Calculated properties

We ran PBEsol+DMFT at 600 K with a fixed double counting, paramagnetic on Li₂VCoAs₂ in #115 (double counting: fixed, kelvin: 600) and found that its paramagnetic DMFT band gap is 0.0 eV, its DMFT mass enhancement is 1.7, its linear specific-heat coefficient γ (DMFT, per f.u.) is 19.6 mJ/(mol K²), its maximum persistent local moment μ_loc (one Cartesian component, paramagnetic DMFT) is 0.7 Bohr magnetons and its largest single-axis instantaneous local moment from dynamical mean-field theory is 1.98 Bohr magnetons.
We ran PBEsol+DMFT at 600 K with a fixed double counting, paramagnetic on Co3ZnN in Pm-3m (double counting: fixed, kelvin: 600) and found that its paramagnetic DMFT band gap is 0.0 eV, its DMFT mass enhancement is 2.2, its linear specific-heat coefficient γ (DMFT, per f.u.) is 39.2 mJ/(mol K²), its maximum persistent local moment μ_loc (one Cartesian component, paramagnetic DMFT) is 0.6 Bohr magnetons and its largest single-axis instantaneous local moment from dynamical mean-field theory is 1.51 Bohr magnetons.
When CoICl in #24 (double counting: following, kelvin: 600) is calculated with PBEsol+DMFT at 600 K, paramagnetic, the paramagnetic DMFT band gap is 3.9 eV, the maximum persistent local moment μ_loc (one Cartesian component, paramagnetic DMFT) is 2.9 Bohr magnetons and the largest single-axis instantaneous local moment from dynamical mean-field theory is 2.89 Bohr magnetons.
When allabogdanite (Fe₂P) (double counting: fixed, kelvin: 600) is calculated with PBEsol+DMFT at 600 K with a fixed double counting, paramagnetic, the paramagnetic DMFT band gap is 0.0 eV, the DMFT mass enhancement is 3.0, the linear specific-heat coefficient γ (DMFT, per f.u.) is 44.6 mJ/(mol K²), the maximum persistent local moment μ_loc (one Cartesian component, paramagnetic DMFT) is 1.6 Bohr magnetons and the largest single-axis instantaneous local moment from dynamical mean-field theory is 2.22 Bohr magnetons. Experimentally, Fe2P (P-62m) has a band gap of 0 eV (metallic, no gap).
We ran PBEsol+DMFT at 600 K with a fixed double counting, paramagnetic on YMgCo₂Ni₂ in #44 (double counting: fixed, kelvin: 600) and found that its paramagnetic DMFT band gap is 0.0 eV, its DMFT mass enhancement is 1.9, its linear specific-heat coefficient γ (DMFT, per f.u.) is 38.3 mJ/(mol K²), its maximum persistent local moment μ_loc (one Cartesian component, paramagnetic DMFT) is 0.6 Bohr magnetons and its largest single-axis instantaneous local moment from dynamical mean-field theory is 1.53 Bohr magnetons.
We ran PBEsol+DMFT at 600 K, paramagnetic on LiMn₂O₃ in #71 (double counting: following, kelvin: 600) and found that its paramagnetic DMFT band gap is 0.0 eV, its maximum persistent local moment μ_loc (one Cartesian component, paramagnetic DMFT) is 4.3 Bohr magnetons and its largest single-axis instantaneous local moment from dynamical mean-field theory is 4.42 Bohr magnetons.
We ran PBEsol+DMFT at 600 K, paramagnetic on CoF₃ in #15 (double counting: following, kelvin: 600) and found that its paramagnetic DMFT band gap is 4.3 eV, its maximum persistent local moment μ_loc (one Cartesian component, paramagnetic DMFT) is 3.8 Bohr magnetons and its largest single-axis instantaneous local moment from dynamical mean-field theory is 3.83 Bohr magnetons.
We ran PBEsol+DMFT at 600 K, paramagnetic on CrSI in P42/mmc (double counting: following, kelvin: 600) and found that its paramagnetic DMFT band gap is 0.6 eV, its maximum persistent local moment μ_loc (one Cartesian component, paramagnetic DMFT) is 3.2 Bohr magnetons and its largest single-axis instantaneous local moment from dynamical mean-field theory is 3.37 Bohr magnetons.
When FeO2 in P-31m (double counting: following, kelvin: 600) is calculated with PBEsol+DMFT at 600 K, paramagnetic, the paramagnetic DMFT band gap is 0.0 eV, the maximum persistent local moment μ_loc (one Cartesian component, paramagnetic DMFT) is 4.5 Bohr magnetons and the largest single-axis instantaneous local moment from dynamical mean-field theory is 4.59 Bohr magnetons.
We ran PBEsol+DMFT at 600 K with a fixed double counting, paramagnetic on Co₂Cu in #166 (double counting: fixed, kelvin: 600) and found that its paramagnetic DMFT band gap is 0.0 eV, its DMFT mass enhancement is 2.1, its linear specific-heat coefficient γ (DMFT, per f.u.) is 40.0 mJ/(mol K²), its maximum persistent local moment μ_loc (one Cartesian component, paramagnetic DMFT) is 0.8 Bohr magnetons and its largest single-axis instantaneous local moment from dynamical mean-field theory is 1.61 Bohr magnetons.
We ran PBEsol+DMFT at 600 K with a fixed double counting, paramagnetic on Ni₂FeGe in #225 (double counting: fixed, kelvin: 600) and found that its paramagnetic DMFT band gap is 0.0 eV, its maximum persistent local moment μ_loc (one Cartesian component, paramagnetic DMFT) is 2.5 Bohr magnetons and its largest single-axis instantaneous local moment from dynamical mean-field theory is 2.68 Bohr magnetons.
We ran PBEsol+DMFT at 1200 K with a fixed double counting, paramagnetic on MnCoIrSi in #216 (double counting: fixed, kelvin: 1200) and found that its paramagnetic DMFT band gap is 0.0 eV, its maximum persistent local moment μ_loc (one Cartesian component, paramagnetic DMFT) is 3.4 Bohr magnetons and its largest single-axis instantaneous local moment from dynamical mean-field theory is 3.57 Bohr magnetons.
We ran PBEsol+DMFT at 600 K with a fixed double counting, paramagnetic on Fe₅Pd₃B in #189 (double counting: fixed, kelvin: 600) and found that its paramagnetic DMFT band gap is 0.0 eV, its maximum persistent local moment μ_loc (one Cartesian component, paramagnetic DMFT) is 2.4 Bohr magnetons and its largest single-axis instantaneous local moment from dynamical mean-field theory is 2.67 Bohr magnetons.
When ε-Fe2N in P-31m (double counting: following, kelvin: 600) is calculated with PBEsol+DMFT at 600 K, paramagnetic, the paramagnetic DMFT band gap is 0.0 eV, the DMFT mass enhancement is 4.3, the linear specific-heat coefficient γ (DMFT, per f.u.) is 53.7 mJ/(mol K²), the maximum persistent local moment μ_loc (one Cartesian component, paramagnetic DMFT) is 1.9 Bohr magnetons and the largest single-axis instantaneous local moment from dynamical mean-field theory is 2.49 Bohr magnetons.
We ran PBEsol+DMFT at 1200 K, paramagnetic on LiMnVCl6 in P312 (double counting: following, kelvin: 1200) and found that its paramagnetic DMFT band gap is 1.1 eV, its maximum persistent local moment μ_loc (one Cartesian component, paramagnetic DMFT) is 4.8 Bohr magnetons and its largest single-axis instantaneous local moment from dynamical mean-field theory is 4.86 Bohr magnetons.
When W₂FeB₂ in #71 (double counting: fixed, kelvin: 600) is calculated with PBEsol+DMFT at 600 K with a fixed double counting, paramagnetic, the paramagnetic DMFT band gap is 0.0 eV, the DMFT mass enhancement is 1.4, the linear specific-heat coefficient γ (DMFT, per f.u.) is 9.1 mJ/(mol K²), the maximum persistent local moment μ_loc (one Cartesian component, paramagnetic DMFT) is 0.5 Bohr magnetons and the largest single-axis instantaneous local moment from dynamical mean-field theory is 1.79 Bohr magnetons.
We ran PBEsol+DMFT at 600 K with a fixed double counting, paramagnetic on LuNi₄C in #191 and found that its paramagnetic DMFT band gap is 0.0 eV, its DMFT mass enhancement is 1.3, its linear specific-heat coefficient γ (DMFT, per f.u.) is 18.6 mJ/(mol K²), its largest single-axis instantaneous local moment from dynamical mean-field theory is 1.05 Bohr magnetons and its maximum persistent local moment μ_loc (one Cartesian component, paramagnetic DMFT) is 0.1 Bohr magnetons.
When WMnB₂ in #38 (double counting: fixed, kelvin: 600) is calculated with PBEsol+DMFT at 600 K with a fixed double counting, paramagnetic, the paramagnetic DMFT band gap is 0.0 eV, the maximum persistent local moment μ_loc (one Cartesian component, paramagnetic DMFT) is 1.8 Bohr magnetons and the largest single-axis instantaneous local moment from dynamical mean-field theory is 2.48 Bohr magnetons.
We ran PBEsol+DMFT at 600 K with a fixed double counting, paramagnetic on TiMn6Ge6 in P6/mmm (double counting: fixed, kelvin: 600) and found that its paramagnetic DMFT band gap is 0.0 eV, its maximum persistent local moment μ_loc (one Cartesian component, paramagnetic DMFT) is 1.9 Bohr magnetons and its largest single-axis instantaneous local moment from dynamical mean-field theory is 2.57 Bohr magnetons.
We ran PBEsol+DMFT at 600 K, paramagnetic on LaTiO₃ in #167 (double counting: following, kelvin: 600) and found that its paramagnetic DMFT band gap is 0.0 eV, its DMFT mass enhancement is 2.6, its linear specific-heat coefficient γ (DMFT, per f.u.) is 19.4 mJ/(mol K²), its maximum persistent local moment μ_loc (one Cartesian component, paramagnetic DMFT) is 0.6 Bohr magnetons and its largest single-axis instantaneous local moment from dynamical mean-field theory is 1.34 Bohr magnetons. Measurements on LaTiO3 (Pnma) find a band gap of 0.2 eV (300 K, optical conductivity).
When rutile PdO₂ (double counting: following, kelvin: 600) is calculated with PBEsol+DMFT at 600 K, paramagnetic, the paramagnetic DMFT band gap is 0.7 eV, the maximum persistent local moment μ_loc (one Cartesian component, paramagnetic DMFT) is 0.0 Bohr magnetons and the largest single-axis instantaneous local moment from dynamical mean-field theory is 1.12 Bohr magnetons.
We ran PBEsol+DMFT at 600 K with a fixed double counting, paramagnetic on ZrVCrIn in #216 (double counting: fixed, kelvin: 600) and found that its paramagnetic DMFT band gap is 0.0 eV, its maximum persistent local moment μ_loc (one Cartesian component, paramagnetic DMFT) is 3.2 Bohr magnetons and its largest single-axis instantaneous local moment from dynamical mean-field theory is 3.56 Bohr magnetons.
We ran PBEsol+DMFT at 600 K with a fixed double counting, paramagnetic on CsTi₄Sb₁₂ in #204 (double counting: fixed, kelvin: 600) and found that its paramagnetic DMFT band gap is 0.0 eV, its DMFT mass enhancement is 1.8, its linear specific-heat coefficient γ (DMFT, per f.u.) is 103.9 mJ/(mol K²), its maximum persistent local moment μ_loc (one Cartesian component, paramagnetic DMFT) is 0.8 Bohr magnetons and its largest single-axis instantaneous local moment from dynamical mean-field theory is 1.68 Bohr magnetons.
We ran PBEsol+DMFT at 600 K with J = 0.2 eV and a fixed double counting, paramagnetic on Co3Ni2Rh in P-62m (j: 0.2, double counting: fixed, kelvin: 600) and found that its paramagnetic DMFT band gap is 0.0 eV, its DMFT mass enhancement is 1.6, its linear specific-heat coefficient γ (DMFT, per f.u.) is 80.1 mJ/(mol K²), its maximum persistent local moment μ_loc (one Cartesian component, paramagnetic DMFT) is 0.4 Bohr magnetons and its largest single-axis instantaneous local moment from dynamical mean-field theory is 1.39 Bohr magnetons.